| Formula | Space group | Case | Theory | Remark | Result | observed |
|---|---|---|---|---|---|---|
| tetragonal RbNiFeAs₂ | I4̄m2, #119 | (100) facet, t_film = 3.8 Å | LDA | doubtful: it includes the strain energy of another functional's geometry | surface energy σ 1.11 J/m^2 | - |
| α-PbO | P4/nmm | - | HSE06+D3 | - | heat of formation -1.05 eV per atom | formation enthalpy = -217.3 kJ/mol (litharge, 298 K) |
| monoclinic SrCrF₆ | C2/m, #12 | - | r2SCAN+U | - | theoretical VBM–CBM gap 0.99 eV | - |
| trigonal GeSi₃ | P3m1, #156 | - | PBE | - | average volume per atom 21.1 Å³ per atom | - |
| L21 ZrNi₂In | - | - | PBEsol | - | average volume per atom 15.1 Å³ per atom | - |
| hexagonal caesium chloride | P6₃/mmc, #194 | - | PBE+D3 | - | average volume per atom 54.0 Å³ per atom | CsCl (Pm-3m): volume = 35.04 Å³/atom (diffraction) |
| cubic sodium magnesium trifluoride | - | - | r2SCAN | - | magnetization M 0.00 Bohr magnetons per atom | - |
| orthorhombic BaLaScO₄ | Cmcm, #63 | - | PBE | - | mass per unit volume 5.76 g/cm3; energy relative to competing phases -1 meV atom⁻¹; energy of cohesion 6.51 eV per atom | - |